Hf2BN (Cmcm); rev-vdW-DF2; formation energy: -1.33 eV/atom
BaRb2P2O6 (C2/m); r²SCAN; ⟨q_Bader⟩(Rb): 0.88 e; ⟨q_Bader⟩(Ba): 1.68 e; ⟨q_Bader⟩(P): 3.02 e; ⟨q_Bader⟩(O): -1.58 e
GaY2 (Pmmn); r²SCAN; electron occupation of the 4d subshell per yttrium atom: 2.0; normalized first moment of the occupied Y 4d projected density of states about EF: -1.45 eV; electron occupation of the 4s subshell per gallium atom: 1.2; normalized first moment of the occupied Ga 4s projected density of states about EF: -6.16 eV; electron occupation of the 4p subshell per gallium atom: 2.5; normalized first moment of the occupied Ga 4p projected density of states about EF: -1.63 eV
Al3RhY2 (P63/mmc); r²SCAN; ⟨q_Bader⟩(Y): 1.50 e; ⟨q_Bader⟩(Rh): -3.06 e; ⟨q_Bader⟩(Al): 0.02 e
MgY2F8 (C2/m), mobile holes (h⁺); HSE06 + SOC (remark: The holes are so heavy that they may hop rather than move in bands, which the calculation assumes); maximum PF/τ at 300 K: 15 ×10¹⁰ W/(m K² s); maximum PF/τ at 600 K: 17 ×10¹⁰ W/(m K² s); maximum PF/τ at 900 K: 18 ×10¹⁰ W/(m K² s)
BeSiAsP (Cc), niobium replacing silicon (Nb_Si); DD-RSH-CAM; (+/0) thermodynamic transition level above the valence band edge: 0.34 eV; (+/0) thermodynamic transition level below the conduction band edge: 1.42 eV; (0/−) thermodynamic transition level above the valence band edge: 1.21 eV; (0/−) thermodynamic transition level below the conduction band edge: 0.55 eV
Ti3Te2Se2 (C2/m); r²SCAN; Ti 3d projected DOS at the Fermi level (states/eV per Ti atom): 0.90; Te 5s projected DOS at the Fermi level (states/eV per Te atom): 0.004; Te 5p projected DOS at the Fermi level (states/eV per Te atom): 0.099; Se 4p projected DOS at the Fermi level (states/eV per Se atom): 0.051
Ti3SnPb2O9 (Cmmm); GGA-PBEsol; 50th-percentile optical transition energy: 4.814 eV
NaKS (Pnma); r2SCAN shifted to the HSE06 gap; zero-frequency electronic refractive index: 1.85; clamped-ion dielectric permittivity ε(∞): 3.43; real refractive index (589 nm): 1.92; static electronic birefringence: 0.019; optical birefringence at 589 nm: 0.025; Abbe coefficient: 17
RhLa2Ca (R-3m); r²SCAN; magnetic moment on the calcium atom: 0.08 μ_B
KSr2NpO5 (Immm); r2SCAN+U; E_hull: 55 meV per atom; theoretical density: 5.52 g/cm3
GaInSbP (Cm); r²SCAN; average distance between P and its 4 nearest neighbours: 2.493 Å; average distance between Sb and its 4 nearest neighbours: 2.722 Å
La2MgHfO6 (P21/c), at 600 K; r²SCAN; wavenumber below which modes carry 50% of the heat in a polycrystal with 100 nm grains: 58 cm^-1; wavenumber below which modes carry 90% of the heat in a polycrystal with 100 nm grains: 266 cm^-1
RuMnHf2 (P4/mmm); r²SCAN; bare Drude plasma energy: 4.77 eV; minimum unscreened plasma energy over polarizations: 4.70 eV; lowest volume plasmon energy Ep: 16.54 eV; opaque-surface solar absorptance α_sol: 45 %; visible light transmittance of a 10 nm film: 28 %; bandwidth of hyperbolic dispersion: 0.00 eV
Ni3CoFe (P4/mmm); r²SCAN; average volume per atom: 10.8 Å^3/atom
RbK3Ag2As2 (Pm); r2SCAN+rVV10; DOS effective mass md* of the conduction band: 0.50 m_0; electron effective density of states (Nc) at 300 K: 8.9e+18 cm⁻³; spacing of the two lowest CBs: 0.17 eV; effective mass (holes): 3.5 m_0; hole DOS mass mdh: 4.2 m_0; hole effective density of states (Nv) at 300 K: 2.2e+20 cm⁻³
n-decane (C10H22), pressurized to 1 GPa; HSE06+D3; lattice parameter a: 3.941 Å; lattice constant b: 4.413 Å; lattice constant c: 13.20 Å; theoretical density: 1.071 g/cm3; ⟨dNN⟩: 1.093 Å; distance from hydrogen to the closest atom in its first coordination shell: 1.090 Å [measured: C10H22 (P-1): a = 4.174, b = 4.724, c = 13.507 Å (150 K, on the paper's own axes)]
CoP3O9 (P-1); r2SCAN+U; DOS effective mass md* of the conduction band: 22 m_0; electron effective density of states (Nc) at 300 K: 2.6e+21 cm⁻³; separation between the lowest conduction band and the next one of the same spin: 0.00 eV; effective mass (holes): 10 m_0; hole DOS mass mdh: 7.5 m_0; hole effective density of states (Nv) at 300 K: 5.2e+20 cm⁻³
VZnMg30O32 (P4/mmm); r2SCAN+U; modulus of the vanadium nuclear quadrupole coupling e²Qq/h: 0.080 MHz; position of the highest-frequency peak in the vanadium NQR spectrum: 0.017 MHz
AuMnSi2 (Amm2); r²SCAN; net magnetic moment μ: 0.00 μB per atom
In2Ni4Ti4SbP (I-4); HSE; min. optical phonon freq. at Γ (imag. as negative): 102.2 cm^-1
tetragonal YB4(100)/rhombohedral RbTmS2(0001); r2SCAN+rVV10; minimum distance across the interface d_min: 3.03 Å; potential step due to the interface dipole: 3.02 eV
GaNbTi3Ge7 (C2), (010) facet; r²SCAN; surface energy σ: 1.41 J m⁻²
YAlSe3 (Cmc21); r2SCAN+rVV10 shifted to the HSE06 gap; zero-frequency electronic refractive index: 2.39; clamped-ion dielectric permittivity ε(∞): 5.73; real refractive index (589 nm): 2.55; static electronic birefringence: 0.096; optical birefringence at 589 nm: 0.124; absorption threshold for vertical transitions at α = 1 μm⁻¹: 2.95 eV